- TaMoN2 in C2/m, #12: DFT (PBEsol) (remark: doubtful: it includes the strain energy of another functional's geometry) formation enthalpy -0.9 eV per atom
- Mg2Pt5Zn3 in Pmmm, #47: r2SCAN meta-GGA ρ_el-ph (T = 300 K, lowest-resistivity direction) 2.80 μΩ cm, ρ_max/ρ_min over crystal directions 1.88, phonon-limited resistivity at 77 K from the Ziman formula (r2SCAN) 0.70 μΩ cm, phonon-limited temperature coefficient of resistivity α (r2SCAN, 300 K) 0.352 % per K, Drude momentum relaxation time at T = 300 K calculated with r²SCAN 28.1 fs, intraband plasma energy at the r2SCAN level 6.90 eV
- AlSBr in Pca21, #29: HSE06 hybrid DFT calculated smallest valence-to-conduction band separation at the same k-point 5.04 eV
- Cs2PdBr4 in P4/mmm, #123: HSE06 hybrid DFT calculated smallest valence-to-conduction band separation at the same k-point 2.78 eV
- CdZn2S2Se in I-4m2, #119: DFT (PBEsol) B_0 68 GPa
- BiO2 in Pna21, #33: r2SCAN meta-GGA volumetric mass density 9.01 g cm⁻³, cohesive energy (E_coh) 3.75 eV per atom
- cubic BAs in F-43m: WC calculated electronic band gap 1.1 eV [measured: band gap 1.83 eV (zincblende, single crystal, UV-Vis transmission)]
- NbWMo2 in Fm-3m: DFT (PBEsol) lowest q = 0 optical phonon frequency ν_opt (minus sign if imaginary) 187.8 cm-1, e-ph coupling constant 0.290, electron mean free path (EMFP) at 300 K 16.13 nm
- RaHfF6 in Fm-3m, #225: r2SCAN meta-GGA ion-clamped dielectric constant (r²SCAN) 1.81
- alpha-Ti in P63/mmc, #194: r2SCAN meta-GGA lowest q = 0 optical phonon frequency ν_opt (minus sign if imaginary) 149.3 cm-1
- Ba2AgNbO6 in Fm-3m: r2SCAN meta-GGA volumetric mass density 6.68 g cm⁻³, cohesive energy (E_coh) 5.43 eV per atom
- GdMnO3 in Pnma: r2SCAN+U maximum local moment m_max 6.85 Bohr magnetons, magnetization 0.60 T, energy change from FM to the most stable non-FM ordering -11 meV per magnetic atom